Computed values

## monoclinic MnPd12Au5 (C2/m, no. 12)
DFT-r2SCAN results
ħω_p: 5.09 eV
rms Fermi velocity ⟨v_F²⟩^(1/2): 4.18 ×10⁵ m/s
ρ0λ product: 10.9 ×10⁻¹⁶ Ω m²
lowest free-carrier plasma energy: 4.90 eV
ħω_p (max): 5.28 eV
resistivity scaling figure of merit ρλ for the best axis: 9.83 ×10⁻¹⁶ Ω m²

## orthorhombic FeCo2Pt3 (Cmmm, no. 65), double counting: fixed, bands: pbesol, kelvin: 600
PBEsol+DMFT at 600 K with a fixed double counting results
magnetic-ion PDOS normalized to the total DOS at the poorer DMFT gap edge (0 when the gap is absent or determined by a wide band): 0.00 %
average long-lived magnetic moment of the Fe atoms from DMFT: 2.75 Bohr magnetons

## orthorhombic germanium monosulfide
r2SCAN and r2SCAN+rVV10 results
static dielectric constant: 18.0
experimental value: static permittivity = 25.1 (along c)

## tetragonal HfZrTiAg (P4mm, no. 99)
DFT-r2SCAN results
real part of the dielectric function at 633 nm: -11
imaginary part of the dielectric function at 633 nm: 29

## tetragonal ordered LaPd2Sn0.5Ge1.5 (P-4m2, no. 115)
DFT-r2SCAN results
Vzz(La): 4.34 ×10²¹ V/m²
EFG asymmetry parameter η at the La site: 0.39
magnitude of CQ(La): 21.6 MHz
highest nuclear quadrupole resonance frequency of lanthanum: 4.56 MHz
Vzz(Sn): -17.0 ×10²¹ V/m²
EFG asymmetry parameter η at the Sn site: 0.00

## trigonal Mg10N (P-3m1, no. 164)
DFT-r2SCAN results
compression modulus: 44 GPa

## Ti2TaCu3 (Pmmm)
DFT (LDA) results
mean density of states in a window of roughly ±0.2 eV centred on EF: 0.937 states/eV per atom

## Ba4SrS5 (Immm)
r2SCAN+rVV10 results
rms vibrational amplitude of S in the a direction at 298 K: 0.101 Å
rms displacement of S along the b axis at 298 K: 0.104 Å
√⟨u_c²⟩ of S at 298 K: 0.102 Å

## tetragonal TiIn2(001) slab (I41/amd, no. 141)
DFT-r2SCAN results
surface energy σ: 0.91 J m-2

## monoclinic Co3Ni3Ge2Si4 (Pm, no. 6)
DFT-r2SCAN results
min. Ni–1NN distance: 2.308 Å
longest Ni–neighbour distance in the first coordination sphere: 2.978 Å

## stannite Cu2HgGeS4 (I-42m), Ge on Cu's site
r2SCAN with HSE06 band edges results
remark: further charges may be stable
no-phonon line energy for electron trapping by the defect in charge state +2: 0.75 eV
lattice relaxation energy for electron capture by the +2 charge state: 0.34 eV
mean energy of the phonons coupled to electron capture by a center of charge +2: 32 meV
lower-bound Huang-Rhys factor for capture of an electron by the defect with charge +2: 10.5
classical ΔEb for nonradiative electron capture at charge +2: 0.13 eV
luminescence peak if a centre of charge +2 captures an electron radiatively: 0.41 eV

## orthorhombic Mg10Si3O14(OH)4 (Pnn2, no. 34)
PET-MAD, Reuss's bound at 300 K, on a structure that the potential relaxed and DFT didn't results
compression modulus: 136 GPa
experimental value: Mg10Si3O14(OH)4 (superhydrous B, Pnnm): bulk modulus = 153.83 GPa (Hill average of single-crystal elastic constants)

## orthorhombic KCeMnTe3 (Cmcm, no. 63)
r2SCAN+rVV10 results
convex hull distance ΔE_hull: 11 meV atom⁻¹
atomisation energy per atom: 4.00 eV/atom
theoretical density: 4.90 g/cm3
DFT+SOC formation energy: -1.281 eV/atom

## orthorhombic Sc6PdCu2 (Immm, no. 71)
DFT-r2SCAN results
DOS at the Fermi level: 0.86 per eV per atom

## MnIrO4 (P2/m)
PBEsol+DMFT results
maximum long-time d-shell magnetic moment in the paramagnetic phase: 3.062 Bohr magnetons
largest instantaneous d-shell magnetic moment: 3.256 Bohr magnetons

## Na2In2TeS6 (C2/m)
DFT-HSE06 results
theoretical min. direct gap: 2.64 eV
bandgap calculated with spin–orbit coupling (SOC): 2.10 eV
theoretical direct gap Eg,dir with spin-orbit coupling included: 2.50 eV

## TlCuThTe3 (Cmcm)
r2SCAN+rVV10 results
Th 5f PDOS per atom integrated over occupied states: 0.6
occupied Th 5f band centre relative to the VBM: -1.20 eV
Te 5s PDOS per atom integrated over occupied states: 1.7
occupied Te 5s band centre relative to the VBM: -10.62 eV
Te 5p PDOS per atom integrated over occupied states: 4.4
occupied Te 5p band centre relative to the VBM: -2.16 eV

## trigonal ordered W0.5Mo0.5TeSe (P-3m1, no. 164)
r2SCAN+rVV10 results
Vzz(W): -20.3 ×10²¹ V/m²
EFG asymmetry parameter η at the W site: 0.00
Vzz(Mo): -4.41 ×10²¹ V/m²
EFG asymmetry parameter η at the Mo site: 0.00
magnitude of CQ(Mo): 2.35 MHz
highest nuclear quadrupole resonance frequency of molybdenum: 0.705 MHz

## monoclinic AgBiSn2S4 (P2/m, no. 10)
DFT-r2SCAN results
Ag 4d PDOS at EF (states/eV/Ag atom): 0.042
Bi 6s PDOS at EF (states/eV/Bi atom): 0.002
Bi 6p PDOS at EF (states/eV/Bi atom): 0.063
Sn 5s PDOS at EF (states/eV/Sn atom): 0.045
Sn 5p PDOS at EF (states/eV/Sn atom): 0.027
S 3p PDOS at EF (states/eV/S atom): 0.056

## nickelphosphide (trinickel phosphide), (130)-oriented surface, no spin
DFT-r2SCAN results
workfunction: 4.75 eV

## NiAl(110) contact to ML PtS2
r2SCAN+rVV10 results
remark: the sheet didn't stay whole
energy per unit area to separate the interface into unrelaxed slabs: 1.442 J m-2
interfacial separation d_int: 2.16 Å
contact work function: 4.911 eV
vacuum level with the sheet relative to that without it: 0.405 eV

## monoclinic CsAcGeS4 (P21/m, no. 11)
r2SCAN + spin-orbit coupling results
spin splitting ΔEVB: 0.00 meV
valence-band spin-splitting coefficient α: 0.00 eV Å
spin-orbit-induced spin splitting in the conduction band: 0.00 meV
SOC-induced spin-splitting parameter α (conduction band): 0.00 eV Å

## rhombohedral Cd2InTaO6 (R3, no. 146)
DFT-HSE06 results
theoretical VBM–CBM gap: 3.73 eV

## monoclinic AgGaTeS (Cc, no. 9)
r2SCAN+rVV10 results
occupied Te 5s band centre relative to the VBM: -11.16 eV
Te 5p PDOS per atom integrated over occupied states: 4.4
occupied Te 5p band centre relative to the VBM: -2.54 eV
S 3p PDOS per atom integrated over occupied states: 4.7
occupied S 3p band centre relative to the VBM: -3.68 eV

## tetragonal Cs2Hg2GeBr4 (I4/mmm, no. 139)
r2SCAN+rVV10 results
Bader volume averaged over Cs sites: 35.7 Å^3
Bader volume averaged over Hg sites: 31.9 Å^3
Bader volume averaged over Ge sites: 17.6 Å^3
Bader volume averaged over Br sites: 35.9 Å^3

## TiCu2Ir (Pmm2)
DFT-PBEsol results
lowest optical phonon frequency at Γ (imaginary shown as negative): 108.3 1/cm
electron-phonon coupling constant λ: 0.386
electronic MFP λe (T = 300 K): 6.661 nm

## FeNiZn4Cd2 (P4/mmm)
DFT-PBEsol results
mean density of states in a window of roughly ±0.4 eV centred on EF: 0.505 states/eV per atom
spin polarization near the Fermi level: -31.39 %
highest spin moment of any atom: 2.223 Bohr magnetons

## Ca3Ir(CN)3 (P63/m)
HSE06 + spin-orbit coupling results
900 K thermoelectric power (TEP) without doping: -588 μV K⁻¹

## monoclinic Ba3Pd2Zn4 (C2/m, no. 12)
DFT-r2SCAN results
absorption cross section per unit volume of a small sphere in water from 400 to 700 nm: 28 μm²/μm³
absorption cross section per unit volume of a small sphere in water from 700 to 1350 nm: 6.2 μm²/μm³

## MnPt5Bi (P4/mmm)
DFT-r2SCAN results
Mn 3d PDOS at EF (states/eV/Mn atom): 0.16
Pt 5d PDOS at EF (states/eV/Pt atom): 0.45
Bi 6s PDOS at EF (states/eV/Bi atom): 0.052
Bi 6p PDOS at EF (states/eV/Bi atom): 0.29

## tetragonal CuGa2AsTe2 (I-4m2, no. 119), vanadium at the copper position
r2SCAN+rVV10 with HSE06 band edges results
remark: further charges may be stable
number of singly occupied orbitals in the +1 charge state: 3

## ZnBe2Te3 (Cc)
DFT-HSE06 results
theoretical min. direct gap: 3.14 eV